Computed values

We ran r2SCAN meta-GGA on Sm₂Ni₂In (space group #65) and found that its optical absorption per unit volume of a small spherical particle in water between 400 and 700 nm is 18 μm²/μm³ and its optical absorption per unit volume of a small spherical particle in water between 700 and 1350 nm is 5.7 μm²/μm³.

When Ti2PS10 (space group P21212) is calculated with r²SCAN+rVV10, the modulus of rigidity (G) is 11.7 GPa, the Young's modulus E is 28.5 GPa, the negative ratio of transverse to axial strain is 0.22, the density ρ is 2.39 g/cm³, the K is 13.5 GPa and the universal anisotropy index A^U is 2.2.

We ran r²SCAN+rVV10 on Ba₆Sb₃P (space group #14) and found that its calculated derivative of the smallest direct gap with respect to ln V is 0.09 eV and its K is 25.0 GPa.

When Nb₃Pd₂Cu (space group #123) is calculated with r2SCAN meta-GGA, the mean atoms-in-molecules (AIM) charge on Nb is 0.82 e, the mean atoms-in-molecules (AIM) charge on Pd is -0.89 e and the mean atoms-in-molecules (AIM) charge on Cu is -0.70 e.

We ran r2SCAN meta-GGA on CaAu4Ga2 (space group I4/mmm) and found that its mean atoms-in-molecules (AIM) charge on Ca is 1.46 e, its mean atoms-in-molecules (AIM) charge on Au is -0.63 e and its mean atoms-in-molecules (AIM) charge on Ga is 0.53 e.

We ran r2SCAN meta-GGA on CaSiN2 (space group Pbca) and found that its dimensionless Fröhlich coupling strength for electrons is 3.91, its binding energy of the electron polaron is 274 meV, its dimensionless Fröhlich hole–phonon coupling constant is 3.84 and its hole-polaron binding energy Eb is 270 meV.

When Ba₄SbAsO (space group #107) is calculated with r²SCAN+rVV10, the energy separation between the two highest valence bands is 0.00 eV.

We ran TM on the TiV₅ (100) surface (space group #65) (8.6 Å thick layer) and found that its average DOS within approximately ±0.2 eV of the Fermi level is 1.606 states/eV per atom.

We ran HSE06 hybrid DFT on fluorite-type PtSn₂ (space group #225) ((111) plane strained biaxially by +1.5%, remaining dimensions unchanged) and found that its average DOS within approximately ±0.2 eV of the Fermi level is 0.283 states/eV per atom, its average band velocity magnitude at EF is 10.56 10⁵ m/s, its strain energy is 7.432 meV per atom and its average in-plane stress (tensile positive) is 3.411 GPa.

When Co₂Pt₂Ni₃ (space group #12) (+0.8% [010] uniaxial strain) is calculated with HSE03, the magnetic moment per atom is 1.1 μ_B/atom.

When a complex of an aluminum atom occupying an yttrium lattice site and a zirconium atom occupying an yttrium lattice site in cubic yttria is calculated with PBE0, the binding energy Eb for (Al(Y)–Zr(Y))²⁺ from Al(Y)¹⁺ + Zr(Y)¹⁺ (energy cost of separating the pair) is -0.02 eV, the binding energy Eb for (Al(Y)–Zr(Y))¹⁺ from Al(Y)⁰ + Zr(Y)¹⁺ (energy cost of separating the pair) is 0.18 eV, the binding energy Eb for (Al(Y)–Zr(Y))⁰ from Al(Y)⁰ + Zr(Y)⁰ (energy cost of separating the pair) is 0.28 eV and the binding energy Eb for (Al(Y)–Zr(Y))¹⁻ from Al(Y)¹⁻ + Zr(Y)⁰ (energy cost of separating the pair) is 0.26 eV.

We ran r²SCAN shifted to the HSE06 gap on TlClO3 (space group R3m) and found that its RI at 589 nm (polarization ⊥ c) is 1.96 and its index of refraction for c-polarized light (589 nm) is 1.80.

We ran GAM on the (110) surface of MgGa2 (space group I4/mmm) (10.7 Å film) and found that its work function Φ is 3.7 eV.

When Sr₃Pd₇Si₂ (space group #166) is calculated with r2SCAN meta-GGA, the hyperbolic bandwidth is 0.00 eV and the interband ε2 averaged over 800–2500 nm is 33.

When Mo2N on β-Ga2O3(-201) is calculated with r2SCAN meta-GGA, the interface energy is 1.17 J m-2.

When Ni3Ga (space group I4/mmm) is calculated with DFT (PBEsol), the lowest optical phonon frequency at Γ (imaginary shown as negative) is 197.9 1/cm, the ab-plane electron-phonon resistivity at 300 K is 12.28 micro-ohm cm, the ρph(300 K) along c is 7.244 micro-ohm cm, the electron-phonon coupling constant λ is 0.161 and the electronic mean free path ℓ at 300 K is 10.05 nm.

We ran r2SCAN meta-GGA on TaIrB₃ (space group #63) and found that its tantalum 5d occupation number per atom is 3.9, its occupied Ta 5d band center relative to the Fermi level is -4.97 eV, its iridium 5d occupation number per atom is 7.7, its occupied Ir 5d band center relative to the Fermi level is -4.43 eV, its boron 2p occupation number per atom is 2.5 and its occupied B 2p band center relative to the Fermi level is -6.76 eV.

We ran r²SCAN+rVV10 on KAuI₃ (space group #14) and found that its second-order elastic constant C46 is 0.7 GPa.

When CdZnGe₂Sb₄ (space group #82) is calculated with HSE06 hybrid DFT (remark: doubtful: the gap is so narrow that the bands may be inverted), the electron effective mass m* is 0.02 m_e.

We ran r²SCAN+U on CrP₂O₇ (space group #15) and found that its energy above the convex hull is 41 meV per atom and its density ρ is 3.29 g/cm³.

When NaLiCdTiO₄ (space group #82) ((001) in-plane biaxial strain of +1.5%) is calculated with HSE06+BSE, the binding energy of the first direct exciton is 0.766 eV, the lowest dipole-allowed exciton energy is 4.463 eV and the n_BSE(589 nm) is 1.995.

When the TiNb₃S₆ (101̄1) surface (space group #182) (S-terminated, with Nb, S, S, Nb, S, S, Nb, S and Ti beneath and, on the other side, S-terminated, with Nb, S, S, Nb, S and Ti beneath) is calculated with r2SCAN meta-GGA, the average surface energy is 1.51 J m-2 and the average tensile surface stress (τ11 + τ22)/2 is 1.2 N/m.

When the KGeON (010) surface (space group #29) (K-terminated, with O beneath) is calculated with r2SCAN meta-GGA, the outward relaxation of surface K atoms relative to the slab center is 0.01 Å.

We ran r2SCAN meta-GGA on cubic lanthana and found that its low-frequency dielectric constant is 17. In experiments on La2O3 (Ia-3), the static permittivity is 17 (film, electrical measurement).

When RbNaNpCl₅ (space group #15) is calculated with r²SCAN+rVV10, the me* (DOS) is 18 m_e, the conduction-band effective DOS at 300 K is 1.9e+21 cm^-3, the ΔE to next CB (same spin) is 0.00 eV, the energy separation to the opposite-spin conduction band minimum is 0.77 eV, the mh is 12 m_e and the density of states effective mass of holes is 6.3 m_e.

We ran HISS on ScMnSi (space group #129) and found that its calculated E_gap is 0.0 eV.

When the thortveitite-structured Y₂Si₂O₇(110)/Ni(111) interface is calculated with r²SCAN+rVV10 with HSE06 band edges, the Schottky barrier height for electrons is 2.63 eV.

When the junction between In₀.₁₂₅Al₀.₆₈₇₅Ga₀.₁₈₇₅N and Al₀.₈₁₂₅Ga₀.₁₈₇₅N on AlN(101̄0) is calculated with HSE06+SOC, the electron barrier from In₀.₁₂₅Al₀.₆₈₇₅Ga₀.₁₈₇₅N into Al₀.₈₁₂₅Ga₀.₁₈₇₅N is 0.703 eV, the calculated band gap of In₀.₁₂₅Al₀.₆₈₇₅Ga₀.₁₈₇₅N is 3.904 eV and the calculated band gap of Al₀.₈₁₂₅Ga₀.₁₈₇₅N is 5.137 eV.

When NaCdAlP2 (space group P2/m) is calculated with r2SCAN meta-GGA, the magnetic moment per atom is 0.0 μ_B/atom.

We ran revTPSS on CrP2 (space group C2/m) and found that its density ρ is 5.13 g/cm³ and its density of states at the Fermi level is 0.19 per eV per atom.

We ran r2SCAN meta-GGA on Sr2Mn2P2N (space group C2/m) and found that its modulus of rigidity (G) is 43.9 GPa, its Young's modulus E is 107 GPa, its negative ratio of transverse to axial strain is 0.22, its density ρ is 4.50 g/cm³, its K is 63.7 GPa and its universal anisotropy index A^U is 0.37.

We ran DFT-LDA on half-Heusler TiCoAs (space group #216) (remark: doubtful) and found that its mh* (harmonic average over directions) is 1.325 m_e.